Crystal, Space group, System, Method, Result, experiment
Mg2Au4Zn, C2/m, -, r²SCAN, average imaginary part of the interband relative permittivity (800–2500 nm) 41, -
antifluorite K2S, -, -, r²SCAN+rVV10, centroid of the K-projected phonon DOS 116 1/cm; centroid of the S-projected phonon DOS 160 1/cm, -
MoS4Se2W2, No. 187, -, r²SCAN and r²SCAN+rVV10, static dielectric constant 11.0, -
RbLi2BiI6, R-3, -, r²SCAN+rVV10, calculated band gap Eg 3.30 eV, -
CrF6LiTl2, No. 166, -, r²SCAN, atomic volume 14.2 Å³/atom, -
CsRb2InCl6, R3, -, GGA-PBEsol, bulk elastic modulus 15 GPa, -
(010) Ga4Sr3 surface, No. 71, 9.4 Å thick film, HSE, density of states within about 0.2 eV of the Fermi energy 0.569 states/eV per atom, -
C13H14O5, P21, -, r²SCAN+rVV10, average net Bader charge per C atom 0.32 e; average net Bader charge per H atom 0.10 e; average net Bader charge per O atom -1.11 e, -
In2LiN2, No. 194, -, r²SCAN, formation energy per atom -0.21 eV per atom, -
Co2AuZn3, Cmmm, -, r²SCAN+SOC, E_MAE 0.050 meV per magnetic atom; magnetic hardness parameter 1.14; upper bound on (BH)_max 39 kJ/m³; spin magnetisation 0.44 T, -
S5Sn4, No. 87, -, HSE06+D3, theoretical density 5.06 g/cm3; energy relative to the most stable decomposition products 132 meV per atom, -
LuMn15Sb16Sr8, No. 8, -, r²SCAN+rVV10, formation energy per atom -0.67 eV per atom, -
CrNb4Si3, No. 140, -, r²SCAN, magnetic moment 0.00 μB/atom, -
AuGaBr5, C2/c, -, r²SCAN+rVV10, formation energy per atom -0.54 eV per atom, -
AlGa5N3P3, No. 8, "neutral Ga vacancy (next to 4 P), 36-atom cell, μi = μi(pure element)", r²SCAN, E_f 2.75 eV, -
Br6Cs3Np, No. 14, -, r²SCAN+U, size of the spin moment per neptunium atom with spin-orbit interaction included 3.65 μB; total spin moment (SOC included) 3.88 μB per formula unit, -
F12InLi3Y2, No. 13, -, HSE, "calculated smallest direct band-gap energy Eg,dir 6.94 eV", -
NbO6Sr2V, No. 87, -, r²SCAN+U, root-mean-square displacement of oxygen along the c axis at 298 K 0.088 Å; rms displacement of O perpendicular to c at 298 K 0.086 Å, -
FeGeMg, No. 62, -, r²SCAN, plasma frequency 1.64 eV; Fermi velocity vF (rms) 2.40 ×10⁵ m/s; bulk resistivity × electron mean free path 48.1 ×10⁻¹⁶ Ω m²; smallest intraband plasma frequency 1.54 eV; highest plasma frequency ωp in any direction 1.74 eV; ρλ along the most favorable axis 45.6 ×10⁻¹⁶ Ω m², -
Be2CoCuO4, No. 166, -, r²SCAN+U, magnetic moment 0.00 μB/atom, -
Ca2BiScO6, P21/c, "neutral Ca vacancy, Ca-rich", r²SCAN, E_f 9.65 eV, -
Pd3PtSe8, No. 12, -, r²SCAN+D3(BJ), formation energy per atom -0.35 eV per atom, -
Ba2Rh4BiSb3, P-4m2, -, r²SCAN, main component Vzz of the EFG tensor at Ba 2.12 ×10²¹ V/m²; EFG asymmetry parameter η at the Ba site 0.39; size of the Ba NMR quadrupolar coupling CQ 12.1 MHz; maximum barium nuclear quadrupole resonance (NQR) frequency 6.20 MHz; main component Vzz of the EFG tensor at Bi -49.8 ×10²¹ V/m²; EFG asymmetry parameter η at the Bi site 0.00, -
zavaritskite (BiFO), -, -, r²SCAN, centroid of the Bi-projected phonon DOS 99 1/cm; centroid of the O-projected phonon DOS 342 1/cm; centroid of the F-projected phonon DOS 189 1/cm, -
Co3Sn2, Pnma, -, r²SCAN, theoretical density 9.00 g/cm3; energy relative to the most stable decomposition products 96 meV per atom; atomisation energy per atom 4.04 eV per atom; N(EF) 0.63 per eV per atom, -
CoGe2O6Zn, No. 2, -, HSE, maximum absolute local magnetic moment on Co (atomic-sphere integration) 2.63 μB, -
La2O2Te(103) [I4/mmm] covered by TmTl(110) [Pm-3m], -, -, r²SCAN+rVV10, shortest distance across the interface 2.12 Å; interface dipole 1.21 eV, -
Ba2ZnTeO6, Fm-3m, "temperature: 300, bands: hse06, carriers: electrons, doping: 19", "strained cells' levels (r²SCAN, without spin-orbit coupling)", deformation potential constant E1 for electrons 6.4 eV, -
La2Cu6P3, P-62m, -, r²SCAN, CIELAB lightness L* 72; redness (a*) 1; CIELAB b* -1; colour coordinate C* (CIELAB) 1, -
Cs2Rb2CdP2, R-3m, -, SCAN, formation energy per atom -0.45 eV per atom, -
ceria (CeO2), Fm-3m, -, r²SCAN, shear modulus G 78 GPa; modulus of elasticity 206 GPa, "shear modulus 82.7 GPa (cubic fluorite, ceramic, ultrasonic shear sound speed and XRD density), Young's modulus 200 GPa (ceramic, 297 K)"
TaRh2, Cmcm, "(001) surface, 7.8 Å film", r²SCAN, workfunction 4.64 eV, -